formula	unit cell volume (measured) [Å³]
KCrS2 (NaHF2 type, R-3m, Z = 3, hexagonal axes)	240.1
NdGa2 (P6/mmm, Z = 1, diffraction)	68.06
TbTl3 (ordered Cu3Au type, Pm-3m, Z = 1)	102.4
HoPd3S4 (Pm-3n, Z = 2, powder)	292
U3O8 (Cmcm, Z = 4, diffraction)	671.8
BaMnO3 (hexagonal, P63/mmc, 10 atoms per cell)	135.4
NbMoN (P4/nmm, Z = 2)	74.71
Ir2Th (C15, Fd-3m, 24 atoms per cell)	450.2
VOSO4 (α, P4/n, Z = 2, powder)	160.8